Simulation summary

## monoclinic sodium iron double tungstate (space group P2/c, No. 13)
r2SCAN+U results
bulk over shear modulus: 1.99
longitudinal sound speed: 4.97 km/s
transverse sound speed: 2.73 km/s
mean sound speed: 3.04 km/s
Debye temperature: 398 K
minimum lattice thermal conductivity: 1.1 W/(m K)

## NaIO2F2 (space group Cmcm), at 300 K
r²SCAN results
frequency below which heat is carried (50%): 47 cm-1
frequency below which heat is carried (90%): 237 cm-1

## monoclinic BaIn2O4 (space group P21/c, No. 14), geometry optimized with r2SCAN
r2SCANh results
calculated band gap: 2.60 eV
observed: band gap = 2.8 eV (monoclinic, powder, diffuse reflectance)

## amorphous 35HfO2-35TiO2-30ZrO2 (mol%)
r2SCAN+rVV10 results
remark: a learned potential made the glass
density: 6.28 g/cm³

## cubic trimolybdenum silicide (100) deposited on silica (001) [P41212]
r2SCAN+rVV10 results
shortest distance across: 2.14 Å
interface dipole: -2.29 eV

## BeCN2 (space group I-42d), holes
r2SCAN + SOC results
Seebeck coefficient at 900 K (doping 1e+18 per cm³): 818 μV/K
Seebeck coefficient at 900 K (doping 1e+19 per cm³): 620 μV/K
Seebeck coefficient at 900 K (doping 1e+20 per cm³): 422 μV/K
Seebeck coefficient at 900 K (doping 1e+21 per cm³): 227 μV/K

## tetragonal LaBi2Cu2O4Se2 (space group I4/mmm, No. 139)
r2SCAN+rVV10 results
plasma frequency: 1.79 eV
rms Fermi velocity: 3.25 ×10⁵ m/s
resistivity times mean free path: 51.2 ×10⁻¹⁶ Ω m²
lowest plasma frequency: 0.24 eV
highest plasma frequency: 2.18 eV
resistivity times mean free path along best axis: 34.4 ×10⁻¹⁶ Ω m²

## Tb2NiSi2 (space group C2/m)
r²SCAN results
volume: 19.0 Å³/atom

## orthorhombic LaZn2 (space group Imma, No. 74), under biaxial strain of -0.75% in the (010) plane
PET-MAD-S 1.6 (machine-learned potential) results
volume: 21.8 Å³/atom
observed: unstrained LaZn2 (Imma): volume = 23.00 Å³/atom (diffraction)

## Bi3InSe6 (space group R-3m), R-3m order with 17% unlike pairs
optPBE-vdW results
remark: doubtful: it includes the strain energy of another functional's geometry
energy relative to the R3m order: 0.087 meV/atom

## monoclinic NiPd2Te4 (space group C2/m, No. 12)
r²SCAN results
remark: metallic, and in good metals electrons carry most of the heat
bulk over shear modulus: 3.01
longitudinal sound speed: 3.81 km/s
transverse sound speed: 1.83 km/s
mean sound speed: 2.06 km/s
Debye temperature: 218 K
minimum lattice thermal conductivity: 0.52 W/(m K)

## cubic HfVF6 (space group Fm-3m, No. 225)
HSE results
calculated least direct gap: 4.01 eV

## MgHfNbAg (space group P4mm)
PBEsol+DMFT results
largest lasting moment of a d shell in the paramagnet: 0.143 μB
largest instantaneous moment of a d shell: 1.789 μB
mass enhancement of the quasiparticles: 1.086

## monoclinic AuPS2 (space group Cm, No. 8)
CAM-B3LYP results
calculated smallest direct gap: 3.624 eV

## chalcocyanite (copper(II) sulfate)
r2SCAN+D3 results
remark: in its own antiferromagnetic order
net magnetic moment: 0.00 μB/atom

## rhombohedral Cs3Tb2Br9 (space group R-3c, No. 167)
r2SCAN+rVV10 results
bulk modulus: 16 GPa

## monoclinic Ag3InS3 (space group P21/c, No. 14)
r²SCAN results
energy above hull: 50 meV/atom
cohesive energy: 3.17 eV/atom
density: 5.79 g/cm³

## monoclinic PbNpBr6 (space group C2/m, No. 12)
r2SCAN+rVV10 results
energy above hull: 6 meV/atom
cohesive energy: 3.50 eV/atom
density: 5.41 g/cm³
formation energy with spin-orbit coupling: -1.330 eV/atom

## trigonal SrSnWO6 (space group P-31c, No. 163)
r²SCAN results
field gradient Vzz (W): 4.03 ×10²¹ V/m²
field gradient's asymmetry (W): 0.00
field gradient Vzz (O): 3.25 ×10²¹ V/m²
field gradient's asymmetry (O): 0.57
quadrupole coupling size (O): 2.01 MHz
highest NQR line (O): 0.572 MHz

## orthorhombic SrCaMgSbAs (space group Cmc21, No. 36), O replacing As, at the chemical potential limit most favorable to the defect
r2SCAN+rVV10 with HSE06 band edges results
formation energy with Fermi level at valence band top (charge +1): 1.70 eV
formation energy with Fermi level at valence band top (charge 0): 2.81 eV
formation energy with Fermi level at valence band top (charge -1): 4.13 eV
formation energy with Fermi level at valence band top (charge -2): 5.74 eV
formation energy with Fermi level at valence band top (charge -3): 7.99 eV

## orthorhombic chromium tetraboride (space group Immm, No. 71)
r²SCAN results
reflectance (450 nm): 45 %
reflectance (550 nm): 45 %
reflectance (633 nm): 45 %
reflectance (650 nm): 45 %

## trigonal Hf2N2S (space group P-3m1, No. 164), p-type conduction
r2SCAN + SOC results
Seebeck coefficient at 600 K (doping 1e+18 per cm³): 495 μV/K
Seebeck coefficient at 600 K (doping 1e+19 per cm³): 300 μV/K
Seebeck coefficient at 600 K (doping 1e+20 per cm³): 132 μV/K
Seebeck coefficient at 600 K (doping 1e+21 per cm³): 50 μV/K

## orthorhombic InGa2N2As (space group Imm2, No. 44), ε_biax = +1.5% in the (001) plane, all other strains zero
MS-PBEl results
calculated band gap: 0.00 eV

## amorphous Al63Si37 oxynitride with 37% N
HSE results
remark: a learned potential made the glass
calculated gap with tail states: 4.234 eV

## monoclinic silver bismuthate (space group C2/m, No. 12)
r²SCAN results
interband ε2 (0.5 eV): 4.7
interband ε2 (0.75 eV): 4.5
interband ε2 (1 eV): 3.7
interband ε2 (1.25 eV): 3.5
interband ε2 (1.5 eV): 3.6
interband ε2 (2 eV): 4.2

## orthorhombic Ba3Pt2Ga2 (space group Immm, No. 71)
r²SCAN results
states at the Fermi level: 0.58 per eV per atom

## orthorhombic Ba2ZnSb2 (space group Ibam, No. 72), Zn-on-Ba antisite defect, at the chemical potential limit most favorable to the defect
r2SCAN+rVV10 with HSE06 band edges results
formation energy with Fermi level at valence band top (charge +2): 2.14 eV
formation energy with Fermi level at valence band top (charge 0): 1.78 eV
formation energy with Fermi level at valence band top (charge -1): 2.53 eV
formation energy with Fermi level at valence band top (charge -2): 2.56 eV

## Sr7Bi3O2 (space group I4/mmm)
r2SCAN+rVV10 results
elastic constant (C11): 76.3 GPa
elastic constant (C12): 27.8 GPa
elastic constant (C13): 32.0 GPa
elastic constant (C33): 42.9 GPa
elastic constant (C44): 25.8 GPa
elastic constant (C66): 33.9 GPa

## cubic aluminum phosphide (110)/cubic copper(I) chloride (110) heterojunction
r2SCAN+rVV10 with HSE06 band edges results
remark: this method missed its lab check
valence offset (film less substrate): 0.18 eV
conduction offset (film less substrate): 0.08 eV

## amorphous 60.4SnO2-21.3ZnO-10.1In2O3-8.3Ga2O3 (mol%)
r2SCAN+rVV10 results
remark: a learned potential made the glass
Cahill-Pohl minimum thermal conductivity at 300 K: 0.96 W/(m K)
Cahill-Pohl minimum thermal conductivity at high temperature: 1.1 W/(m K)
longitudinal speed of sound: 5.13 km/s
transverse speed of sound: 2.64 km/s

## inverse Heusler Fe2CoGe(111), outermost layer half a plane of Fe, subsurface Ge and, on the other side, outermost layer half a plane of Fe, subsurface Fe and Co
r²SCAN results
mean surface energy: 2.04 J/m²
mean tensile surface stress averaged over directions: 2.0 N/m

## Ta2Pt9Cu (space group P4/mmm)
r²SCAN results
remark: metallic, and in good metals electrons carry most of the heat
bulk over shear modulus: 2.60
longitudinal sound speed: 4.47 km/s
transverse sound speed: 2.25 km/s
mean sound speed: 2.52 km/s
Debye temperature: 303 K
minimum lattice thermal conductivity: 0.81 W/(m K)